Simulation summary

Calculations on GaAsHI in Pmn21 with HSE06+D3 yield a formation energy per atom of -0.29 eV per atom.
Calculations on Zn3MgHg2S6 in Cm with hybrid DFT (HSE06) yield a lowest zone-center optical phonon frequency (negative if imaginary) of 26.07 1/cm.
Calculations on Pt3Ni7 in Pmm2 with DFT (r2SCAN) yield an average QTAIM atomic volume of Ni of 10.6 Å³ and an average QTAIM atomic volume of Pt of 16.0 Å³.
Calculations on Fe3Ni in Pmmm with DFT (r2SCAN) yield a lowest zone-center optical phonon frequency (negative if imaginary) of 92.15 1/cm.
With hybrid DFT (HSE06), we obtain for InAlK2Sb2 in Cm ((3,3) superlattice) an electron effective mass m* of 0.24 m₀.
With DFT (r2SCAN), we obtain for ZrMgY2O6 in P21/c (absolute temperature 600 K) a wavenumber below which vibrational modes carry 50% of the heat current of 64 1/cm and a wavenumber below which vibrational modes carry 90% of the heat current of 302 1/cm.
Calculations on Ga2Se3 in Pbcn with DFT (LDA) yield an atomic volume of 20.3 Å3/atom. Experimentally, Ga2Se3 (Cc) has a volume of 24.56 Å³/atom (diffraction).
With hybrid DFT (HSE06), we obtain for AlBN2(100) in P-4m2 (film thickness 7.0 Å) a VBM depth below vacuum of 6.33 eV.
Calculations on Mg16FeAl12 in R3m with DFT (r2SCAN) yield a formation energy per atom of 0.01 eV per atom.
With r²SCAN+rVV10, we obtain for Si0.458C0.153N0.389:H glass (28 at.% H, 2.725 g/cm3) (remark: a learned potential made the glass; this method failed its lab check; its conductivities tend to be low) a 600 K thermal conductivity by the Allen-Feldman (AF) method of 1.43 W/mK.
With r²SCAN + SOC, we obtain for ZnPt12Mn3 in P4/mmm a spin magnetization of 0.68 T.
With DFT (r2SCAN), we obtain for BiCuNiS3 in P212121 (at 600 K) a κL of 1.2 W/mK, a lattice thermal conductivity κ_pure of isotopically pure material of 1.2 W/mK, a lattice thermal conductivity including grain-boundary scattering (100 nm grains) of 0.86 W/mK, a lattice thermal diffusivity (D_lat) of 0.56 mm²/s, an isochoric volumetric heat capacity of 2.12 MJ/(m³ K) and a heat-capacity-weighted anharmonic phonon linewidth as a percentage of frequency of 4.4.
With r²SCAN with HSE06 band edges, we obtain for the point defect N_S in AlGaCu2Se2S2 in C2 (remark: further charges may be stable) a zero-phonon line for electron capture in charge state 0 of 1.71 eV, a relaxation energy for electron capture in charge state 0 of 0.12 eV, a luminescence peak if a centre of charge 0 captures an electron radiatively of 1.58 eV and a FWHM at 300 K of the luminescence from electron capture by a centre of charge 0 of 0.19 eV.
Calculations on KP in P212121 with r²SCAN+rVV10 and r²SCAN yield a phonon frequency ω of the mode with the highest Raman intensity of 143 1/cm, a strongest Raman peak area as % of total spectral area of 21, a scattering efficiency of the strongest Raman-active phonon of 150 ×10⁻⁹ per cm per sr, a Raman efficiency (total) of 750 ×10⁻⁹ per cm per sr and a Tr(ε∞)/3 of 5.71.
Calculations on Cu2PdSc2 in P4/mbm with DFT (r2SCAN) yield an interband ε2 at 0.5 eV of 92, an interband ε2 at 0.75 eV of 47, an interband ε2 at 1 eV of 27, an interband ε2 at 1.25 eV of 22, an interband ε2 at 1.5 eV of 20 and an interband ε2 at 2 eV of 9.2.
Calculations on LaBr2I in R-3m with vdW-DF-cx yield a lowest zone-center optical phonon frequency (negative if imaginary) of 38.13 1/cm.
With DFT (r2SCAN), we obtain for AlFeRh2 in P4/mmm a magnetic moment per atom of 1.12 μ_B/atom.
With r²SCAN shifted to the HSE06 gap, we obtain for SnMgNd2O6 in P21/c (remark: 4f levels left out) an E_onset (direct absorption, α = 1/μm) of 5.98 eV, a calculated absorption onset energy minus bandgap of 0.11 eV, an E_onset (direct absorption, α = 10/μm) of 6.42 eV, an α at 589 nm (direct transitions only) of 0.00 per μm and a limiting efficiency of a 0.5-micrometre-thick solar cell based on the direct absorption spectrum of 0.0 %.
Calculations on LuTeF in R-3m with PET-MAD-S 1.6 (machine-learned potential) yield a formation energy per atom of -2.76 eV per atom.
Calculations on Ba3SrC8O16 in P1 with DFT (r2SCAN) yield a shear elastic modulus of 14.1 GPa, a tensile modulus of 38.1 GPa, a Poisson coefficient of 0.36, a mass per unit volume of 3.44 g/cm3, a hydrostatic bulk modulus of 42.4 GPa and a universal anisotropy index A^U of 4.5.
Calculations on Cu2Pt in Fm-3m (in the PtAl2 lattice) with hybrid DFT (HSE06) yield a lowest zone-center optical phonon frequency (negative if imaginary) of 146.1 1/cm.
With r²SCAN + SOC, we obtain for electrons in the conduction band of Sr2OCN2 in R-3m a thermoelectric power (TEP) at 600 K with doping of 1e+18 per cubic centimetre of -682 uV/K, a thermoelectric power (TEP) at 600 K with doping of 1e+19 per cubic centimetre of -485 uV/K, a thermoelectric power (TEP) at 600 K with doping of 1e+20 per cubic centimetre of -290 uV/K and a thermoelectric power (TEP) at 600 K with doping of 1e+21 per cubic centimetre of -120 uV/K.
With DFT (r2SCAN), we obtain for Ca2SnMoO6 in P21/c an elastic stiffness constant C46 of 0.9 GPa.
With DFT (r2SCAN), we obtain for IrRh3La2As4 in P-4m2 a magnetization of 0.029 T and a P(EF) of 18 %.
Calculations on C14H32Br6P2Se in P-1 with r²SCAN+rVV10 yield a nearest-neighbour C–H distance of 1.09 Å, a nearest-neighbour C–P distance of 1.80 Å, a nearest-neighbour P–Br distance of 2.16 Å and a nearest-neighbour Se–Br distance of 2.60 Å.
With DFT (r2SCAN), we obtain for antimony-121 Mössbauer spectra of MnSb2O6 in P-31m an antimony isomer shift referenced to InSb of 7.85 mm/s, an e²qQ for Sb of -2.61 mm/s, an EFG Vzz (Sb) of 5.95 ×10²¹ V/m² and an EFG asymmetry parameter η at the Sb site of 0.00.
Calculations on AgMoSi2 in C2/m with DFT (r2SCAN) yield a magnetic moment per atom of 0.00 μ_B/atom.
With r²SCAN+rVV10, we obtain for La3FeBr3 in P21/m a magnetic moment per atom of 0.00 μ_B/atom.
With r²SCAN + SOC, we obtain for Li3MnRuO6 in C2 an anisotropy constant K of 1.73 MJ/m³ and a magnetocrystalline anisotropy energy of 0.56 meV per magnetic atom.
With DFT (r2SCAN), we obtain for ZnCuIrTi in F-43m a color coordinate L* of 76, an a* (CIELAB colour) of 4, a yellowness (b*) of 0.00 and a chroma C* of 4.
Calculations on Y2CaO4 in Fd-3m with AM05 yield a K0 of 113 GPa.
With r²SCAN+rVV10, we obtain for TaB(010)/SrTe(100) a shortest distance across the interface of 2.85 Å and a potential step due to the interface dipole of 1.93 eV.